When Mg₈VO₉ (P3̄m1) is calculated with DFT-r2SCAN, the maximum local moment m_max is 2.09 μB, the spontaneous magnetization is 0.00 T and the FM stabilisation energy against the most favourable competing order is -375 meV per magnetic atom.
We ran DFT-r2SCAN on Mn3Ge2 (R-3m) and found that its maximum local moment m_max is 3.21 μB, its spontaneous magnetization is 0.00 T, its absolute value of the spin polarization at EF is 0.00 % and its FM stabilisation energy against the most favourable competing order is -96 meV per magnetic atom.
We ran DFT-r2SCAN on MnRhTe (F4̄3m) and found that its maximum local moment m_max is 4.06 μB, its spontaneous magnetization is 0.83 T, its absolute value of the spin polarization at EF is 65 % and its FM stabilisation energy against the most favourable competing order is 21 meV per magnetic atom.
When Ti₆C₂N (C2/m) is calculated with DFT-r2SCAN, the maximum local moment m_max is 0.04 μB, the spontaneous magnetization is 0.04 T and the absolute value of the spin polarization at EF is 5 %.
In experiments on Fe2N (Pbcn), the ordered moment is 0.06 μB (for Fe, average moment per Fe). In experiments on Fe2N (ζ, Pbcn), the saturation moment per atom is 0.033 μB. When Fe₂N (P1̄) is calculated with DFT-r2SCAN, the maximum local moment m_max is 2.90 μB, the spontaneous magnetization is 1.19 T, the absolute value of the spin polarization at EF is 33 % and the FM stabilisation energy against the most favourable competing order is -46 meV per magnetic atom.
When V2Cr3Si (Cmcm) is calculated with DFT-r2SCAN, the maximum local moment m_max is 2.08 μB, the spontaneous magnetization is 0.59 T and the absolute value of the spin polarization at EF is 64 %.
We ran DFT-r2SCAN on Ni₅Fe₄S₄ (I4/m) and found that its maximum local moment m_max is 3.04 μB, its spontaneous magnetization is 0.00 T, its absolute value of the spin polarization at EF is 0.00 % and its FM stabilisation energy against the most favourable competing order is -25 meV per magnetic atom.
We ran DFT-HSE06 on Ba4Y2Fe2O11 (Pmc21) and found that its maximum local moment m_max is 3.16 μB, its spontaneous magnetization is 0.00 T and its FM stabilisation energy against the most favourable competing order is -2 meV per magnetic atom.
When WMn₃Al₄Si₄ (C2/m) is calculated with DFT-r2SCAN (remark: the magnetic order is undecided), the maximum local moment m_max is 0.82 μB, the spontaneous magnetization is 0.00 T and the absolute value of the spin polarization at EF is 0.00 %.
We ran r²SCAN+rVV10 on K₆FeSb₅S₁₂ (C2) and found that its maximum local moment m_max is 3.61 μB, its spontaneous magnetization is 0.00 T and its FM stabilisation energy against the most favourable competing order is -1 meV per magnetic atom.
We ran DFT-r2SCAN on Mn₇B₃ (P6₃mc) and found that its maximum local moment m_max is 2.87 μB, its spontaneous magnetization is 0.81 T, its absolute value of the spin polarization at EF is 17 % and its FM stabilisation energy against the most favourable competing order is -69 meV per magnetic atom.
We ran r²SCAN+U on Cu₃MgCo₈O₁₆ (C222) and found that its maximum local moment m_max is 0.67 μB, its spontaneous magnetization is 0.00 T and its FM stabilisation energy against the most favourable competing order is -12 meV per magnetic atom.
When Mn3Ag (Pm-3m) is calculated with DFT-r2SCAN, the maximum local moment m_max is 4.03 μB, the spontaneous magnetization is 0.00 T, the absolute value of the spin polarization at EF is 0.00 % and the FM stabilisation energy against the most favourable competing order is -110 meV per magnetic atom.
We ran DFT-r2SCAN on Mn₂Co₄SiAs (P2₁/m) and found that its maximum local moment m_max is 3.47 μB, its spontaneous magnetization is 1.37 T and its absolute value of the spin polarization at EF is 28 %.
We ran DFT-r2SCAN on CaNdMnTiO₆ (Pc) (remark: 4f moments left out) and found that its maximum local moment m_max is 3.20 μB, its spontaneous magnetization is 0.00 T and its FM stabilisation energy against the most favourable competing order is -3 meV per magnetic atom.
When FeCoGe₂ (P2₁) is calculated with DFT-r2SCAN, the maximum local moment m_max is 1.95 μB, the spontaneous magnetization is 0.00 T, the absolute value of the spin polarization at EF is 0.00 % and the FM stabilisation energy against the most favourable competing order is -27 meV per magnetic atom.
We ran DFT-r2SCAN on Fe₂Co₃Ga (P3̄m1) and found that its maximum local moment m_max is 3.00 μB, its spontaneous magnetization is 1.70 T, its absolute value of the spin polarization at EF is 65 % and its FM stabilisation energy against the most favourable competing order is 116.3 meV per magnetic atom.
When GdB (Cmcm) is calculated with DFT-r2SCAN, the maximum local moment m_max is 7.17 μB, the spontaneous magnetization is 0.00 T, the absolute value of the spin polarization at EF is 0.00 % and the FM stabilisation energy against the most favourable competing order is -28 meV per magnetic atom.
We ran DFT-r2SCAN on FeNi₄Ga₆ (Immm) and found that its maximum local moment m_max is 1.86 μB, its spontaneous magnetization is 0.00 T, its absolute value of the spin polarization at EF is 0.00 % and its FM stabilisation energy against the most favourable competing order is -82 meV per magnetic atom.
We ran r²SCAN+U on BaMn₂F₆ (P3̄1m) (remark: the magnetic order is undecided) and found that its maximum local moment m_max is 4.27 μB, its spontaneous magnetization is 0.77 T and its FM stabilisation energy against the most favourable competing order is 0.0 meV per magnetic atom.
When Mn₆GePo₄ (P4/nmm) is calculated with r²SCAN+rVV10, the maximum local moment m_max is 4.24 μB, the spontaneous magnetization is 0.00 T and the FM stabilisation energy against the most favourable competing order is -321 meV per magnetic atom.
When NaV2Mo2O8(AsO4) (P-1) is calculated with r²SCAN+rVV10, the maximum local moment m_max is 1.40 μB, the spontaneous magnetization is 0.00 T and the FM stabilisation energy against the most favourable competing order is -12 meV per magnetic atom.
When Fe₇Al₈ (P4/mmm) is calculated with DFT-PBEsol, the maximum local moment m_max is 1.11 μB, the spontaneous magnetization is 0.32 T, the absolute value of the spin polarization at EF is 77 % and the FM stabilisation energy against the most favourable competing order is 4 meV per magnetic atom.
When CoMnSe₂ (I4̄2d) is calculated with HSEsol, the maximum local moment m_max is 4.34 μB, the spontaneous magnetization is 0.25 T and the FM stabilisation energy against the most favourable competing order is -125 meV per magnetic atom.